Calculated properties

* ZrPd₄Al₃ in #166: r2SCAN ħω_p 5.24 eV, rms Fermi velocity ⟨v_F²⟩^(1/2) 5.56 ×10⁵ m/s, λ × ρ0 10.6 ×10⁻¹⁶ Ω m², minimum plasma frequency 4.97 eV, largest principal plasma frequency 5.36 eV, ρλ product along the best axis 10.4 ×10⁻¹⁶ Ω m²
* ZrSe₃ in #11: r2SCAN+rVV10 formation enthalpy -1.2 eV atom⁻¹
* amorphous Ge9Se91: r2SCAN with HSE06's shift (remark: a learned potential made the glass; this method failed a lab check: Tauc gap, between like materials) calculated Tauc optical gap 1.557 eV
* Pb₃EuI₈ in #166: r2SCAN+rVV10 shifted to the HSE06 gap n(E ⊥ c) at 589 nm 2.29, RI at 589 nm (along c) 2.22
* K₂TlRhCl₈ in #10: r2SCAN+rVV10 shifted to the HSE06 gap refractive index for 589 nm light polarised at an angle of 38° to the a-axis 1.91, refractive index at 589 nm at 38° to the c axis 2.01, refractive index along the b axis at 589 nm 2.18
* Sn₃GeSe₄ in #160: PET-MAD-S 1.6 (machine-learned potential) bulk modulus 14 GPa
* HfWSi in Pnma: r2SCAN formation enthalpy -0.7 eV atom⁻¹
* Hf4CN2 in P1, P1 order with 75% unlike pairs: HSE06 (remark: doubtful: it includes the strain energy of another functional's geometry) formation enthalpy -1.3 eV atom⁻¹
* YInGe₂ in #123: r2SCAN ρ × λ (worst axis) 10.9 ×10⁻¹⁶ Ω m²
* La₂Pt₆Sn in #12: r2SCAN formation enthalpy -1.0 eV atom⁻¹
* film of cubic MgTe₂(100) on tetragonal SnO₂(100): r2SCAN+rVV10 with HSE06 band edges ΔEv (MgTe₂ relative to SnO₂) 3.26 eV, ΔEc (MgTe₂ relative to SnO₂) 2.15 eV
* Y3NiSi3 in Imm2: r2SCAN spontaneous magnetization 0.065 T, spin polarization ratio at the Fermi level 20 %
* TiO2, Au migration by the interstitial mechanism, rutile, charge +3: RPA+ on r2SCAN's orbitals (remark: The test that the top is a first-order saddle didn't settle; this method missed its lab check) ΔEm ([0 0 1] direction) 0.82 eV
* Ga2TeSe, sheet, two layers, parallel, Se over a hollow: PBEsol+D3(BJ) (remark: doubtful) ionization potential 4.8 eV
* Cu₂Al₂SeS₃ in #5, negative charge carriers (e⁻): r2SCAN + spin-orbit coupling peak τ-scaled power factor σS²/τ at 300 K under the constraint abs(S) ≥ 100 μV K⁻¹ 2.3 ×10¹⁰ W/(m K² s), peak τ-scaled power factor σS²/τ at 600 K under the constraint abs(S) ≥ 100 μV K⁻¹ 18 ×10¹⁰ W/(m K² s), peak τ-scaled power factor σS²/τ at 900 K under the constraint abs(S) ≥ 100 μV K⁻¹ 39 ×10¹⁰ W/(m K² s)
* AgHg₂GaSeS₃ in #8: r2SCAN Hill shear modulus 16.35 GPa, VRH Young's modulus 44.85 GPa, E_mix (ref. AgHg₂GaSe₄ and AgHg₂GaS₄, both I4̄2m) 2.552 meV atom⁻¹, isotropic Poisson ratio (VRH) 0.371, vL (polycrystal) 3.542 km s⁻¹, polycrystalline shear wave velocity 1.602 km s⁻¹
* HfPd₆In in #123: r2SCAN N(EF) with SOC 0.24 per eV per atom
* Li₂TlBi in #225: r2SCAN ⟨V_Bader⟩(Li) 4.1 Å³, ⟨V_Bader⟩(Tl) 34.6 Å³, ⟨V_Bader⟩(Bi) 48.6 Å³
* Sr₃Cu₂Fe₂O₅Se₂ in #139: r2SCAN+SOC density of states within about 0.4 eV of the Fermi energy 0.206 states/eV per atom, maximum atom-resolved spin moment 3.875 μ_B, max. abs. orbital moment on a single atom 0.032 μ_B; vs measured: ordered moment 3.6 μB (for Fe, 2 K, neutron powder diffraction)
* Sc4TeSe3 in Pmmm: r2SCAN wavelength of the dip in R(λ) 480 nm, reflectivity at the dip 9 %
* Ba₂AuIn₂ in #38: r2SCAN abs. cross section per particle volume (small sphere in water, 400–700 nm) 27 μm²/μm³, abs. cross section per particle volume (small sphere in water, 700–1350 nm) 8.4 μm²/μm³
* AgCu₄Zn₈ in #12, neutral Ag_Cu, 26-atom cell: HSE06 density of states within about 0.4 eV of the Fermi energy 0.170 states/eV per atom
* Ta₂VSn in #40: r2SCAN shortest Ta–V distance 2.59 Å, shortest Ta–Ta bond length 2.62 Å, shortest V–Sn distance 2.87 Å
* ErZnGa in #186: r2SCAN reflectance at 450 nm 47 %, reflectance at 550 nm 55 %, reflectance at 633 nm 63 %, reflectance at 650 nm 63 %